r2SCAN+rVV10 gives Rb4CdP2 (R-3m) a density ρ of 3.09 g/cc, a ΔE vs. competing phases of -63 meV/atom and a cohesive energy of 2.11 eV/atom.
r2SCAN+rVV10 predicts that Ba₂BiNbO₆ (#148) has a density ρ of 7.15 g/cc, a ΔE vs. competing phases of 18 meV/atom and a cohesive energy of 5.85 eV/atom.
GGA-PBEsol predicts that LaRuSi₃ (#107) has a density ρ of 6.082 g/cc, an average nearest-neighbor distance of 2.503 angstrom, a unit-cell edge length a of 4.225 angstrom, a unit-cell edge length c of 9.919 angstrom and a mean Ru-site bond distance (CN = 5) of 2.358 angstrom. In experiments on LaRuSi3 (I4mm), a = 4.26, c = 9.938 Å (tetragonal BaNiSn3 type, powder X-ray diffraction).
r²SCAN gives TlAgS (#62) a density ρ of 7.84 g/cc and a cohesive energy of 2.92 eV/atom.
r²SCAN gives Pt₉B (#160) a density ρ of 20.21 g/cc, a cohesive energy of 5.78 eV/atom and a DOS(EF) of 1.32 per eV per atom.
r²SCAN predicts that U₃Co₉Ge₂B₄ (#191) has a density ρ of 11.18 g/cc, a ΔE vs. competing phases of 31 meV/atom, a cohesive energy of 5.40 eV/atom and a DOS(EF) of 0.36 per eV per atom.
r²SCAN predicts that Li₂BaGeS₄ (#121) has a density ρ of 3.23 g/cc, a ΔE vs. competing phases of -23 meV/atom and a cohesive energy of 4.07 eV/atom. Experimentally, it has a density of 3.303 g/cm³ (tetragonal, X-ray density).
r²SCAN predicts that CuV₂O₆ (#2) has a density ρ of 3.93 g/cc, a ΔE vs. competing phases of -14 meV/atom and a cohesive energy of 5.49 eV/atom.
r²SCAN gives KSb(PO₄)₂ (#148) a density ρ of 3.47 g/cc, a ΔE vs. competing phases of -22 meV/atom and a cohesive energy of 4.92 eV/atom.
r²SCAN gives AgAlSnS₄ (#74) a density ρ of 4.39 g/cc, a ΔE vs. competing phases of 17 meV/atom and a cohesive energy of 3.79 eV/atom.
r²SCAN predicts that UBC (Cmcm) has a density ρ of 11.88 g/cc, a ΔE vs. competing phases of -41 meV/atom, a cohesive energy of 6.94 eV/atom and a DOS(EF) of 0.54 per eV per atom.
r2SCAN+U predicts that Cu₂FeVO₄ (#11) has a density ρ of 5.44 g/cc and a ΔE vs. competing phases of 26 meV/atom.
r²SCAN gives BaMg₂F₆ (#193) a density ρ of 3.72 g/cc, a ΔE vs. competing phases of 21 meV/atom and a cohesive energy of 5.13 eV/atom.
r2SCAN+rVV10 predicts that Li₆ZnTe₄ (#186) has a density ρ of 4.00 g/cc and a cohesive energy of 2.95 eV/atom.
r²SCAN gives Ca2ScSi2 (P4/mbm) a density ρ of 2.52 g/cc, a ΔE vs. competing phases of 131 meV/atom, a cohesive energy of 4.05 eV/atom and a DOS(EF) of 0.04 per eV per atom.
r²SCAN gives VCoCuAl4 (P4/mmm) a density ρ of 4.75 g/cc, a ΔE vs. competing phases of -2 meV/atom, a cohesive energy of 4.32 eV/atom and a DOS(EF) of 0.29 per eV per atom.